As measured, MnTe (P63/mmc, Z = 2, diffraction) is found to have a unit cell volume of 99.56 Å³.
As measured, Fe4N (Pm-3m, Z = 1, powder) is found to have a unit cell volume of 54.44 Å³.
C6H5ClNO2 (C2, 60 atoms per cell, 173 K, diffraction) was studied experimentally, and its unit cell volume equals 663.4 Å³.
As measured, TiB (Pnma, Z = 4, polycrystal, Debye-Scherrer X-ray powder diffraction) is found to have a unit cell volume of 85.86 Å³.
As measured, ErCuAl (ZrNiAl type, P-62m, 9 atoms per cell) is found to have a unit cell volume of 168.6 Å³.
As measured, Hg3Se2Cl2 (cubic, I213, 28 atoms per cell) is found to have a unit cell volume of 743.7 Å³.
As measured, Ce3GaN (Pm-3m, Z = 1, X-ray powder diffraction) is found to have a unit cell volume of 123.6 Å³.
As measured, BeO (wurtzite, P63mc, Z = 2, 298 K) is found to have a unit cell volume of 27.57 Å³.
Ba5Sm8Mn4O21 (I4/m, Z = 2, diffraction) was studied experimentally, and its unit cell volume equals 1158 Å³.
Ta3CrAl2C (eta (filled Ti2Ni type), Fd-3m, Z = 16) was studied experimentally, and its unit cell volume equals 1561 Å³.
Ca2B2O5 (P212121, 36 atoms per cell, diffraction) was studied experimentally, and its unit cell volume equals 434.9 Å³.
RuO2 (rutile, P42/mnm, 6 atoms per cell) was studied experimentally, and its unit cell volume equals 62.79 Å³.
As measured, ThSi2 (ThSi2 type (tI12), I41/amd, Z = 4) is found to have a unit cell volume of 245.7 Å³.
EuFe2As2 (Fmmm, Z = 4, diffraction) was studied experimentally, and its unit cell volume equals 368.3 Å³.
As measured, Nb3Sn (cubic, Pm-3n, 8 atoms per cell, single crystal, 293 K, X-ray diffraction) is found to have a unit cell volume of 148.1 Å³.
As measured, Bi12SiO20 (sillenite, I23, Z = 2, single crystal) is found to have a unit cell volume of 1032 Å³.
TaGa3 (I4/mmm, Z = 2, diffraction) was studied experimentally, and its unit cell volume equals 128.4 Å³.
As measured, Rb2UO4 (tetragonal, I4/mmm, Z = 2) is found to have a unit cell volume of 261.5 Å³.
NaCl (fcc, Fm-3m, 8 atoms per cell) was studied experimentally, and its unit cell volume equals 178.3 Å³.
As measured, Ba3InSe4Cl (I4/mcm, Z = 4, 153 K, diffraction) is found to have a unit cell volume of 1094 Å³.
Al(MoS2)4 (F-43m, 52 atoms per cell, 300 K, X-ray powder diffraction) was studied experimentally, and its unit cell volume equals 920.9 Å³.
UTlF5 (P21/c, 56 atoms per cell, diffraction) was studied experimentally, and its unit cell volume equals 922.6 Å³.
CsFe2Sb2 (I4/mmm, Z = 2, diffraction) was studied experimentally, and its unit cell volume equals 246.2 Å³.
As measured, Cr2Ti (MgZn2 type (C14), P63/mmc, Z = 4, high-temperature phase) is found to have a unit cell volume of 167.7 Å³.